Computed values

compound; symmetry; system; theory; result; measured
Pd6In2As; P-62m; -; r2SCAN; "average QTAIM atomic volume of Pd 17.3 Å³; average QTAIM atomic volume of In 15.5 Å³; average QTAIM atomic volume of As 13.7 Å³"; -
Ag3SeTe5Tl3; Cm; -; HSE06; density of states within about 0.4 eV of the Fermi energy 0.509 states/eV per atom; -
Ba3O9PtRuY; C2/m; -; r2SCAN; Curie–Weiss temperature -177 K; -
AsPdSn; F-43m; -; r2SCAN; "Pd 4d contribution to N(E_F) in states per eV per Pd atom 0.29; Sn 5s contribution to N(E_F) in states per eV per Sn atom 0.18; Sn 5p contribution to N(E_F) in states per eV per Sn atom 0.45; As 4s contribution to N(E_F) in states per eV per As atom 0.12; As 4p contribution to N(E_F) in states per eV per As atom 0.64"; -
FrSe3U; Pm-3m; -; r²SCAN+rVV10; cell volume per atom 32.8 Å3/atom; -
Mg3Nb6O11; P-3m1; -; r2SCAN; "principal component of the electric field gradient at the niobium site -13.1 ×10²¹ V/m²; η_Q(Nb) 0.18; abs(C_Q) for Nb 101 MHz; position of the highest-frequency peak in the niobium NQR spectrum 16.9 MHz"; -
CoGeO3; R32; FM state; PBEsol; "density of states within about 0.4 eV of the Fermi energy 0.556 states/eV per atom; spin polarization near E_F -79.75 %; maximum spin magnetic moment on a single atom 2.523 Bohr magnetons"; CoGeO3 (C2/c): ordered moment = 4.39 μB (single crystal, for Co, 3 K, single-crystal neutron diffraction)
BiCoTi(110) surface; F-43m; without spin polarization; r2SCAN; surface ionization potential (IP) 4.30 eV; -
NaCa4Ta3O12; Im-3m; -; HSE06+BSE; "binding energy of the lowest Q = 0 exciton 0.882 eV; E_opt (first bright exciton) 3.983 eV; n(589 nm) with excitonic effects 2.116"; -
C3Ca3IrN3; P6_3/m; -; r2SCAN; "DOS effective mass m_d* of the conduction band 0.78 m₀; effective density of states in the conduction band at 300 K 1.7e+19 cm⁻³; energy separation between the two lowest conduction bands 0.95 eV; effective mass of a hole (m*_h) 3.2 m₀; hole density-of-states effective mass 11 m₀; N_V (300 K) 9.3e+20 cm⁻³"; -
Ag2CdO4; I4_1/a; at a temperature of 600 K; r2SCAN; "lattice thermal conductivity κ_L 3.2 W/m·K; κ_lat without phonon-isotope scattering 3.3 W/m·K; lattice thermal conductivity of a polycrystal with 100 nm grains 2.7 W/m·K; thermal diffusivity of the lattice 1.0 mm²/s; ρc_v 3.15 MJ/(m³ K); C_v-weighted anharmonic phonon linewidth as % of frequency 3.6"; -
CuHf2Ir; P4/mmm; -; r2SCAN; "unscreened plasma energy of the conduction electrons 4.25 eV; lowest of the three principal unscreened plasma energies 3.98 eV; energy of the lowest plasmon mode 15.77 eV; −ε′/ε″ (633 nm) 0.07; solar absorptivity of the opaque material 44 %; light transmittance τ_v of a 10 nm layer 28 %"; -
Ca2CuO6Ru; P2_1/c; -; r2SCAN; "magnetic moment at the Cu site -0.87 Bohr magnetons; magnetic moment at the Ru site 1.35 Bohr magnetons"; -
ReF6; R-3; -; HSE06+D3(BJ); cell volume per atom 15.3 Å3/atom; -
AuIrS2; P6_3/mmc; at a temperature of 300 K; r2SCAN; "lattice thermal conductivity κ_L 42 W/m·K; κ_lat without phonon-isotope scattering 42 W/m·K; lattice thermal conductivity of a polycrystal with 100 nm grains 16 W/m·K; thermal diffusivity of the lattice 22 mm²/s; ρc_v 1.88 MJ/(m³ K); C_v-weighted anharmonic phonon linewidth as % of frequency 0.39"; -
KNpRb2Se4; P2/m; -; r²SCAN+rVV10; E_form -1.42 eV/atom; -